Computed values

r2SCAN+rVV10, harmonic, at constant volume gives MgBe₂P₂ (space group P-3m1) a r2SCAN harmonic phonon heat capacity at 298 K of 99.0 J/(mol K).
DFT (PBEsol) predicts that NaCl-type scandium monoarsenide (ScAs) has a mean linear thermal expansivity at 300 K of 10.38 ppm/°C, an average Grüneisen parameter at 300 K of 1.487, a constant-pressure heat capacity at 300 K of 47.22 J/(mol K) and an entropy at 298.15 K of 59.38 J/(mol K).
r2SCAN, harmonic, at constant volume gives LuAuSi (space group P-6m2) a r2SCAN harmonic phonon heat capacity at 298 K of 70.2 J/(mol K).
PET-OMat, quasi-harmonic to first order, at constant pressure, on a structure that the potential relaxed and DFT didn't predicts that TbRe₂AlC (space group Cmcm) has a molar heat capacity Cp at 300 K using a machine-learning force field of 109.0 J/(mol K).
PBEsol+DMFT at 600 K gives A-site-ordered perovskite LaCu₃Ru₄O₁₂ (double counting: following, kelvin: 600) a proportion of states on the magnetic ions at the poorer edge of the DMFT band gap, defined as 0 if the gap is absent or set by a broad band of 0.0 % and an electronic heat capacity coefficient by DMFT of 390 mJ/(mol K²). In the lab, LaCu3Ru4O12 (Im-3) shows a Sommerfeld coefficient of 137.6 mJ/(mol K²) (at a low temperature, from the specific heat, on a polycrystal).
a learned potential, quasi-harmonic to first order, at constant pressure, on a structure that the potential relaxed and DFT didn't predicts that Li₃NiCoO₅ (space group C2/m) has a molar heat capacity Cp at 300 K using a machine-learning force field of 180 J/(mol K).
DFT-LDA predicts that cubic trisodium antimonide (Na3Sb) (space group Fm-3m) has a wavenumber of the lowest-lying optical phonon at the Brillouin zone centre (negative if imaginary) of 92.14 cm-1, a mean linear thermal expansivity at 300 K of 41.77 ppm/°C, an average Grüneisen parameter at 300 K of 1.986, a constant-pressure heat capacity at 300 K of 103.68 J/(mol K) and an entropy at 298.15 K of 167.72 J/(mol K). In experiments on Na3Sb (P63/mmc), the standard entropy is 176.2 J/(mol K) (298 K).
PET-OMAD-S (machine-learned potential) gives ordered In₀.₂₅Ga₀.₂₅Al₀.₅P (space group P-42m) a wavenumber of the lowest-lying optical phonon at the Brillouin zone centre (negative if imaginary) of 67.87 cm-1, a mean linear thermal expansivity at 300 K of 3.467 ppm/°C, an average Grüneisen parameter at 300 K of 0.481, a constant-pressure heat capacity at 300 K of 43.20 J/(mol K) and an entropy at 298.15 K of 52.08 J/(mol K).
DFT (PBEsol) predicts that ordered CaMo₀.₅W₀.₅O₄ (space group I-4) has a mean high-frequency relative permittivity of 4.022, a mean linear thermal expansivity at 300 K of 11.65 ppm/°C, an average Grüneisen parameter at 300 K of 1.163, a constant-pressure heat capacity at 300 K of 114.90 J/(mol K), an entropy at 298.15 K of 126.48 J/(mol K) and a long-wavelength index of refraction (isotropic average) of 2.006.
a learned potential, harmonic, at constant volume, on a structure that the potential relaxed and DFT didn't predicts that NaSbF6 (space group P312) has a constant-volume heat capacity CV at 298 K (MLIP, harmonic approximation) of 161.6 J/(mol K).
PET-OMAD-S (machine-learned potential) predicts that L12 Ag₃In (at 7.5 GPa) has a wavenumber of the lowest-lying optical phonon at the Brillouin zone centre (negative if imaginary) of 112.8 cm-1, a mean linear thermal expansivity at 300 K of 14.98 ppm/°C, an average Grüneisen parameter at 300 K of 2.577, a constant-pressure heat capacity at 300 K of 100.28 J/(mol K) and an entropy at 298.15 K of 165.08 J/(mol K). In the lab, Ag3In (alloy, P63/mmc) at ambient pressure shows a linear thermal expansion coefficient of 18.63 10⁻⁶/K (343 to 523 K, thermomechanical analysis).
PET-OMAD-S (machine-learned potential) gives YRu₂P₂ (space group I4/mmm) a wavenumber of the lowest-lying optical phonon at the Brillouin zone centre (negative if imaginary) of 127.0 cm-1, a mean linear thermal expansivity at 300 K of 9.455 ppm/°C, an average Grüneisen parameter at 300 K of 1.930, a constant-pressure heat capacity at 300 K of 112.60 J/(mol K) and an entropy at 298.15 K of 132.80 J/(mol K).
PET-OMAD-S (machine-learned potential) predicts that ordered Ta₀.₂₅Nb₀.₇₅ (space group Fm-3m) has a mean linear thermal expansivity at 300 K of 8.090 ppm/°C, an average Grüneisen parameter at 300 K of 1.638, a constant-pressure heat capacity at 300 K of 24.38 J/(mol K) and an entropy at 298.15 K of 39.02 J/(mol K).
DFT (PBEsol) gives 4H-ZnS (space group P63mc) (started as P63mc) an entropy at 298.15 K of 58.88 J/(mol K). As measured, ZnS (F-43m) has a standard entropy of 57.7 J/(mol K) (298 K, more stable of two crystalline forms).
PBEsol, harmonic predicts that KAlSi₂O₆ (space group P2₁) has a PBEsol first phonon gap edge ratio (upper/lower, 1 if gapless) of 1.19, a phonon zero-point energy (ZPE) with the PBEsol functional of 88.1 meV per atom and a PBEsol vibrational entropy S_vib at 298 K of 180 J/(mol K). In experiments on KAlSi2O6 (leucite, I41/a), the standard entropy is 200.2 J/(mol K) (298.15 K).
a learned potential, harmonic, at constant volume, on a structure that the potential relaxed and DFT didn't gives CsBa₂Nb₄N₈ (space group I4/mmm) a constant-volume heat capacity CV at 298 K (MLIP, harmonic approximation) of 296 J/(mol K).
DFT (PBEsol) gives Co₂RhAl₃ (space group P-3m1) a mean linear thermal expansivity at 300 K of 9.057 ppm/°C, an average Grüneisen parameter at 300 K of 1.769, a constant-pressure heat capacity at 300 K of 133.80 J/(mol K) and an entropy at 298.15 K of 137.64 J/(mol K).
PBEsol, quasi-harmonic to first order, at constant pressure, with the electrons' part, if any predicts that Zr₃C₂ (space group Fddd) has a constant-pressure heat capacity at 300 K calculated with PBEsol of 100.5 J/(mol K).
PBEsol, quasi-harmonic to first order, at constant pressure, with the electrons' part, if any gives V5P3 (space group P63/mcm) a constant-pressure heat capacity at 300 K calculated with PBEsol of 177.6 J/(mol K).
PBEsol, harmonic, at constant volume gives CsZn4P3 (space group P4/mmm) (element: Cs) a harmonic lattice specific heat at 298 K computed with the PBEsol functional of 187.2 J/(mol K).
PBEsol, harmonic predicts that BaCa2Sb2 (space group P-3m1) has a PBEsol first phonon gap edge ratio (upper/lower, 1 if gapless) of 1.16, a phonon zero-point energy (ZPE) with the PBEsol functional of 21.2 meV per atom and a PBEsol vibrational entropy S_vib at 298 K of 216.0 J/(mol K).
r2SCAN+rVV10, harmonic gives CaMgCdBr₆ (space group P312) an upper-to-lower edge frequency ratio of the lowest phonon band gap (r2SCAN, 1 if no gap) of 1.16, a zero-point energy (r2SCAN) of 23.2 meV per atom and a vibrational entropy S_vib at 298 K (r2SCAN) of 375.3 J/(mol K).
DFT (PBEsol) predicts that dilithium oxide (Li₂O) (space group Fm-3m) has a mean linear thermal expansivity at 300 K of 18.93 ppm/°C, an average Grüneisen parameter at 300 K of 1.337, a constant-pressure heat capacity at 300 K of 53.40 J/(mol K) and an entropy at 298.15 K of 36.09 J/(mol K). Experimentally, Li2O (Fm-3m) has a linear thermal expansion coefficient of 33.6 10⁻⁶/K (298 to 1273 K), a heat capacity of 54.09 J/(mol K) (298.15 K, evaluated compilation) and a standard entropy of 37.6 J/(mol K) (cubic, 298.15 K).
r2SCAN, harmonic gives trinickel boride (Ni₃B) (space group Pnma) an upper-to-lower edge frequency ratio of the lowest phonon band gap (r2SCAN, 1 if no gap) of 1.38, a zero-point energy (r2SCAN) of 53.6 meV per atom and a vibrational entropy S_vib at 298 K (r2SCAN) of 90.4 J/(mol K). Measurements on it find a standard entropy of 87.9 J/(mol K) (orthorhombic, 298 K).